Computed values

[PET-MAD-S 1.6 (machine-learned potential)] Ti3Pb (space group Cmcm, No. 63): atomic volume = 18.7 Å³ per atom
[r²SCAN+rVV10] Rb2GeF4Br2 (space group I4/mmm, No. 139), +1.5% biaxial strain in the (100) plane: atomic volume = 24.6 Å³ per atom
[DFT (r2SCAN)] EuRuTeO6 (space group P-31c, No. 163): atomic volume = 13.5 Å³ per atom
[DFT (r2SCAN)] NbNi2Pt6 (space group C2/m, No. 12): atomic volume = 14.6 Å³ per atom
[DFT (r2SCAN)] CrNiP (space group Pnma): atomic volume = 11.8 Å³ per atom
[vdW-DF-cx] Mo3N2 (space group R-3m, No. 166): atomic volume = 11.1 Å³ per atom
[hybrid DFT (HSE06)] Cd5OSe4 (space group I-4m2, No. 119): atomic volume = 25.7 Å³ per atom
[DFT (r2SCAN)] Heusler Co2MnGa: atomic volume = 11.4 Å³ per atom
[DFT (r2SCAN)] Mg6PdIn3 (space group P21/m, No. 11): atomic volume = 21.1 Å³ per atom
[DFT (r2SCAN)] CaScCH (space group P63mc, No. 186): atomic volume = 16.0 Å³ per atom
[OFR2] Ti6Al3C2N (space group Cm): atomic volume = 13.5 Å³ per atom
[OFR2] Pt5GaAs (space group P4/mmm, No. 123): atomic volume = 15.6 Å³ per atom
[DFT (r2SCAN)] ScYAl2N4 (space group P2/m, No. 10): atomic volume = 10.6 Å³ per atom
[DFT (r2SCAN)] Ti8PtSn2 (space group C2/m): atomic volume = 17.6 Å³ per atom
[HSE03] BaSnZnSb2 (space group Cmc21, No. 36), at 3 GPa: atomic volume = 29.3 Å³ per atom
[DFT (r2SCAN)] Er5Si3 (space group P63/mcm, No. 193): atomic volume = 23.5 Å³ per atom
[DFT (r2SCAN)] TaPtGa (space group F-43m): atomic volume = 18.1 Å³ per atom
[DFT (r2SCAN)] NbFePt14 (space group P4/mmm, No. 123): atomic volume = 15.2 Å³ per atom
[HSE06+D3(BJ)] TaW2ReSe8 (space group Pmm2, No. 25): atomic volume = 18.9 Å³ per atom
[DFT-PBEsol] Ca3Sc2O7 (space group I4/mmm, No. 139): atomic volume = 13.3 Å³ per atom
[DFT (r2SCAN)] LaMg6Ge2 (space group P4/mmm, No. 123): atomic volume = 22.4 Å³ per atom
[DFT (r2SCAN)] ScCuO3 (space group R-3c, No. 167): atomic volume = 9.9 Å³ per atom
[MS-B86bl] NaCl-type CdS: atomic volume = 20.7 Å³ per atom [measured: CdS (F-43m): volume = 24.81 Å³/atom (diffraction)]
[DFT (r2SCAN)] CaCu2Se2 (space group P-3m1, No. 164): atomic volume = 19.5 Å³ per atom